First-principles data

With PBEsol, we obtain for Ti₂RuC (space group P6₃/mmc) a lattice constant a of 2.957 Å, a lattice constant c of 13.00 Å, a density of 7.047 g/cm³ and a mean distance to the nearest neighbour of 2.237 Å.
With B3LYP-D3(BJ) saddle energies with OrbMol vibrations in transition-state theory, we obtain for GeMe3(NEt2), 100 °C a log10 of the selectivity for oxide of 12.4.
With r2SCAN, we obtain for VWPt₂ (space group I4̄m2) (spin polarisation off) a density of 17.60 g/cm³, a cohesive energy of 6.25 eV/atom and a states at Fermi level of 1.18 per eV per atom.
Calculations on LiCu₂NbS₄ (space group P4̄2m) with r2SCAN yield a volume of 23 Å³/atom.
Calculations on In₂AlN₃ (space group P3̄m1) with MACE-MPA-0 (machine-learned potential) yield a formation energy of -0.1 eV/atom.
Calculations on SiC: 4H-SiC with 3 N added and 1 C removed, structure e80cc3 with PBEsol yield an energy from the start of -1.09 eV.
With HSE06, we obtain for LuAuGe (space group F-43m) a calculated least direct gap of 0.27 eV.
With PBEsol, we obtain for ordered In₀.₅Al₁.₅NAs (space group P4̄m2) a shear modulus (Hill average) of 49.52 GPa, a Young's modulus (Hill average) of 129.2 GPa, an elastic constant C11 of 189.4 GPa, an elastic constant C12 of 87.95 GPa, an elastic constant C13 of 76.65 GPa and an elastic constant C33 of 142.7 GPa.
Calculations on NaMnFeOsO₆ (space group R3) with r2SCAN yield a volume of 10 Å³/atom.
With SevenNet-l3i5 (machine-learned potential), we obtain for the (100) facet of rutile (TiO₂) (thickness t = 11.5 Å) a surface energy of 0.7 J/m2. Experiment gives TiO2 (rutile, P42/mnm) a mean surface energy of 2.2 J/m² (anhydrous surface).
With PBEsol, we obtain for CaThGa₄ (space group P6/mmm) a volume of 22 Å³/atom.
With r2SCAN, we obtain for HfPdGa₅ (space group P4/mmm) a shear modulus of 35 GPa and a Young's modulus of 95 GPa.
With PET-OMAD-S (machine-learned potential), we obtain for ordered AgBr₀.₅Cl₀.₅ (space group P4/mmm) a transverse speed of sound in a polycrystal of 1.184 km/s and an elastic Debye temperature of 143.7 K.
Calculations on Fe2TiO5 (space group Cmcm) (+3% biaxial strain in the (100) plane) with PBEsol yield a volume of 12 Å³/atom. In experiments on unstrained Fe2TiO5 (Cmcm), the volume is 11.32 Å³/atom (diffraction).
With PBEsol, we obtain for perovskite KMgF₃ (space group Pm3̄m) (at 3 GPa) a calculated band gap of 7.4 eV.
Calculations on Zr3Pb (space group Cmcm) with r2SCAN yield a density of 8.70 g/cm³, an energy above competing phases of 18 meV/atom, a cohesive energy of 5.20 eV/atom and a states at Fermi level of 0.66 per eV per atom.
Calculations on a sheet of BiSbTe3 (space group P2/m) (2 layers) with PBE+D3(BJ) yield a surface electron affinity of 4.3 eV.
With r2SCAN+D3(BJ), we obtain for a 2D form of ordered W₀.₅Mo₀.₅S₂ (space group Pmmn) (1 layer thick) an electron effective mass of 0.38 m_e.
With r2SCAN+rVV10, we obtain for RbSrCaCl5 (space group Ima2) a density of 3.04 g/cm³, an energy above competing phases of 38 meV/atom and a cohesive energy of 4.16 eV/atom.
Calculations on CuNbO₃ (space group R3c) with HSE06 yield a calculated least direct gap of 1.84 eV. As measured, CuNbO3 (C2/m) has a smallest direct gap of 2.09 eV (powder, diffuse reflectance).
With r2SCAN, we obtain for LaZnGa (space group P6₃mc) a density of 6.55 g/cm³, an energy above competing phases of -17 meV/atom, a cohesive energy of 3.37 eV/atom and a states at Fermi level of 0.09 per eV per atom.
With PBEsol, we obtain for B₂NP (space group P3m1) (+1.6% uniaxial strain parallel to [11̄00]) a bulk modulus of 214 GPa.
With r2SCAN, we obtain for TiPdAu2 (space group Pmmn) a volume of 16 Å³/atom.
Calculations on BeB2O4 (space group Cc) (no spin) with r2SCAN yield a volume of 7 Å³/atom.
With vdW-DF-cx, we obtain for a 2D form of ZnAl₂S₄ (180°-twisted bilayer, S-on-S stacking) a density of states within about 0.2 eV of the Fermi level of 0.133 states/eV per atom.
Calculations on L12 YPt₃ (space group Pm3̄m) with PET-OMAD-S (machine-learned potential) yield a longitudinal speed of sound in a polycrystal of 4.102 km/s, a transverse speed of sound in a polycrystal of 2.157 km/s and an elastic Debye temperature of 280.7 K.
Calculations on ScNbH2 (space group Pmmm) (+1.6% uniaxial strain along [100]) with PBE yield a longest distance from Nb to its first shell of neighbours of 1.934 Å and a mean transverse strain of -0.345 %.
With r2SCAN+rVV10, we obtain for La₂NiBi₄ (space group P4̄m2) a density of 9.52 g/cm³, a cohesive energy of 4.12 eV/atom and a states at Fermi level of 0.51 per eV per atom.
With PBEsol, we obtain for Rb (space group Im3̄m) ((001) biaxial strain, ε = -0.8%) (remark: doubtful: the k-mesh, or the interpolation on it, may be too coarse) a density of 1.634 g/cm³, a mean distance to the nearest neighbour of 4.833 Å, a shortest distance from Rb to its first shell of neighbours of 4.833 Å, a longest distance from Rb to its first shell of neighbours of 4.833 Å and a strain normal to the (001) plane of 2.017 %. Experiment gives unstrained Rb (bcc, Im-3m) a density of 1532 kg/m³ (293 K).
Calculations on MnIrAs (space group P2₁/m) with r2SCAN (remark: the magnetic order is undecided) yield a largest atomic moment of 3.88 μB, a magnetisation of 0.00 T, a size of the spin polarisation at Fermi level of 0.0 % and a lead of parallel spins over the best other order of -1.9 meV per magnetic atom.
Calculations on Ra₃BaPt₂ (space group R3m) with PBEsol yield a logarithmic mean energy of the phonons that couple of 5.5 meV and a product of λ and the phonons' mean square energy of 7 meV².
With PBE, we obtain for AlSb a longitudinal speed of sound in a polycrystal of 4.639 km/s, a transverse speed of sound in a polycrystal of 2.669 km/s and an elastic Debye temperature of 283.6 K. Experiment gives it a longitudinal speed of sound of 4.91 km/s, a transverse speed of sound of 2.84 km/s and a Debye temperature of 292 K.